DFT results

At the r²SCAN+rVV10 level, a configurationally random alloy of Cd<sub>0.875</sub>Ti<sub>0.125</sub>S (space group P6<sub>3</sub>mc, No. 186) shows a volume of 24.8 Å³/atom.
According to r²SCAN+D3(BJ)-ATM, AlGaSi2O6 (space group P31m) has a volume of 11.3 Å³/atom.
At the r²SCAN+U level, lanthanum copper manganese oxide (La<sub>3</sub>Cu<sub>3</sub>MnO<sub>7</sub>) (space group R3m, No. 160) shows a volume of 17.3 Å³/atom.
According to r2SCAN, SrPd<sub>2</sub>AsP<sub>3</sub> (space group Imm2, No. 44) has a volume of 20.3 Å³/atom.
At the BLYP level, niobium manganese silicide (Nb<sub>2</sub>Mn<sub>3</sub>Si) (space group R-3m, No. 166) shows a volume of 14.0 Å³/atom.
According to r²SCAN+U, sodium iron palladium oxide (Na<sub>3</sub>FePd<sub>2</sub>O<sub>6</sub>) (space group P-1, No. 2) has a volume of 11.1 Å³/atom.
At the r2SCAN level, Eu2Y2Se5 (space group C2/c) shows a volume of 29.4 Å³/atom.
At the LDA level, carbon ditelluride (space group Pbcn, No. 60) (at 1.5 GPa) shows a volume of 27.4 Å³/atom.
According to r²SCAN+rVV10, Ba5GeBr5 (space group C2/m) has a volume of 39.7 Å³/atom.
According to PBEsol, ordered BeS<sub>0.5</sub>Se<sub>0.5</sub> (space group I-42d, No. 122) has a volume of 15.4 Å³/atom.
At the r2SCAN level, Ti<sub>3</sub>Au<sub>2</sub>In<sub>3</sub> intermetallic (space group P-62m, No. 189) shows a volume of 19.0 Å³/atom.
According to r²SCAN+rVV10, I2BrCl (space group Cmc21) has a volume of 38.4 Å³/atom.
At the SCAN level, zirconium gallium selenide (ZrGaSe) (space group P4/nmm, No. 129) shows a volume of 19.2 Å³/atom.
At the r2SCAN level, Mg<sub>7</sub>Ga intermetallic (space group P-6m2, No. 187) shows a volume of 21.4 Å³/atom.
At the r2SCAN level, YCrOSe<sub>2</sub> (space group C2/m, No. 12) shows a volume of 17.6 Å³/atom.
At the r2SCAN level, Zn<sub>4</sub>AsNCl<sub>2</sub> (space group I-4, No. 82) shows a volume of 19.8 Å³/atom.
According to r²SCAN+U+rVV10, NiSc<sub>2</sub>SbO<sub>6</sub> (space group R3, No. 146) has a volume of 12.2 Å³/atom.
At the r2SCAN level, Nb6InSn (space group Pm-3) (-1% uniaxial strain along [001]) shows a volume of 18.6 Å³/atom.
According to vdW-DF-cx, B2 NiGa has a volume of 12.0 Å³/atom. In experiments on it, the volume is 12.09 Å³/atom (diffraction).
According to WC, cobalt distannide (space group Fm-3m, No. 225) ((001) in-plane biaxial strain of -1%) has a volume of 18.9 Å³/atom. Experiment gives unstrained CoSn2 (I4/mcm) a volume of 18.42 Å³/atom (diffraction).
At the r2SCAN level, Sc8Sb2TeSeI8 (space group P2/m) shows a volume of 31.0 Å³/atom.
At the r²SCAN+rVV10 level, C15H19ClN2OS (space group P-1) shows a volume of 9.5 Å³/atom.
At the r²SCAN+rVV10 level, sodium lead indium iodide (Na<sub>3</sub>PbIn<sub>3</sub>I<sub>8</sub>) (space group R-3m, No. 166) shows a volume of 39.0 Å³/atom.
According to PBEsol, PdPt<sub>5</sub>Cu<sub>2</sub> intermetallic (space group I4/mmm, No. 139) has a volume of 14.1 Å³/atom.